According to r2SCAN, orthorhombic Mg4TiN4 in #63 has a shear modulus of 62 GPa and a Young's modulus of 162 GPa.
According to r2SCAN, rhombohedral Ti2AlN in #166 has a shear modulus of 109 GPa and a Young's modulus of 268 GPa. Measurements on Ti2AlN (P63/mmc) find a shear modulus of 120 GPa (speed of sound) and a Young's modulus of 285 GPa (polycrystal, resonant ultrasound spectroscopy).
At the r²SCAN+rVV10 level, MgSO4 in Cmcm shows a shear modulus of 58 GPa and a Young's modulus of 141 GPa.
At the r2SCAN level, Zr4PdSn in P4/mcc shows a shear modulus of 36.5 GPa, a Young's modulus of 99.1 GPa, a Poisson ratio of 0.36, a density of 7.54 g/cm³, a hydrostatic bulk modulus of 118 GPa and a universal anisotropy index of 1.5.
At the r²SCAN+rVV10 level, C24H28O11S2 in C2 shows a shear modulus of 4.2 GPa, a Young's modulus of 11.2 GPa, a Poisson ratio of 0.35, a density of 1.48 g/cm³, a hydrostatic bulk modulus of 12.3 GPa and a universal anisotropy index of 1.1.
At the PBEsol level, hexagonal CuAu6In2 in #189 shows a shear modulus of 19 GPa and a Young's modulus of 55 GPa.
According to r2SCAN, orthorhombic Sc3Ag2Al2 in #65 has a shear modulus of 38.6 GPa, a Young's modulus of 99.9 GPa, a Poisson ratio of 0.29, a density of 4.96 g/cm³, a hydrostatic bulk modulus of 80.0 GPa and a universal anisotropy index of 1.0.
According to r²SCAN+U+rVV10, Tl3W2Cl9 in P63/mmc has a shear modulus of 5.5 GPa, a Young's modulus of 15.2 GPa, a Poisson ratio of 0.39, a density of 5.91 g/cm³, a hydrostatic bulk modulus of 22.3 GPa and a universal anisotropy index of 8.5.
At the r2SCAN level, orthorhombic TiCo3Al2 in #65 shows a shear modulus of 119 GPa, a Young's modulus of 290 GPa, a Poisson ratio of 0.22, a density of 6.40 g/cm³, a hydrostatic bulk modulus of 173 GPa and a universal anisotropy index of 0.15.
According to r²SCAN+rVV10, monoclinic LuBiS3 in #12 has a shear modulus of 21 GPa and a Young's modulus of 52 GPa.
According to r2SCAN, tetragonal RuRhGa2 in #123 has a shear modulus of 105 GPa, a Young's modulus of 272 GPa, a Poisson ratio of 0.29, a density of 10.6 g/cm³, a hydrostatic bulk modulus of 221 GPa and a universal anisotropy index of 0.00.
At the r²SCAN+rVV10 level, fcc Kr in Fm-3m shows a shear modulus of 2.7 GPa, a Young's modulus of 6.6 GPa, a Poisson ratio of 0.25, a density of 3.21 g/cm³, a hydrostatic bulk modulus of 4.4 GPa and a universal anisotropy index of 1.0. As measured, Kr (Fm-3m) has a density of 2.8 g/cm³ (solid, solid) and a bulk modulus of 3.34 GPa (solid, 4 K, piston-cylinder compression).
At the r2SCAN level, B2 ScAl in Pm-3m shows a shear modulus of 46.9 GPa, a Young's modulus of 118 GPa, a Poisson ratio of 0.26, a density of 3.12 g/cm³, a hydrostatic bulk modulus of 81.9 GPa and a universal anisotropy index of 6.6.
According to r2SCAN, B20 RuGe in #198 has a shear modulus of 90 GPa and a Young's modulus of 232 GPa.
According to r2SCAN, monoclinic La6YAg2 in #12 has a shear modulus of 16.4 GPa, a Young's modulus of 42.4 GPa, a Poisson ratio of 0.29, a density of 6.42 g/cm³, a hydrostatic bulk modulus of 33.7 GPa and a universal anisotropy index of 0.12.
According to r²SCAN+rVV10, Ta9As in Cmcm has a shear modulus of 71 GPa and a Young's modulus of 192 GPa.